Computed values

Sn2PuKBr8 (space group P2/m, No. 10) was studied in r²SCAN+rVV10, where its energy offset ΔE to the next same-spin valence band equals 0.13 eV and its depth of the opposite-spin valence-band top below the VBM equals 0.56 eV.

Within r²SCAN+U, VO2 (space group C2/c, No. 15) (at 300 kelvin) is found to have a lattice contribution to the thermal conductivity parallel to a of 17 W m-1 K-1, a κL along b of 12 W m-1 K-1 and a lattice thermal conductivity κl in the c direction of 15 W m-1 K-1. As measured, VO2 (P21/c) has a thermal conductivity of 3.5 W/(m K) (polycrystal, 99% dense, 295 K, laser flash).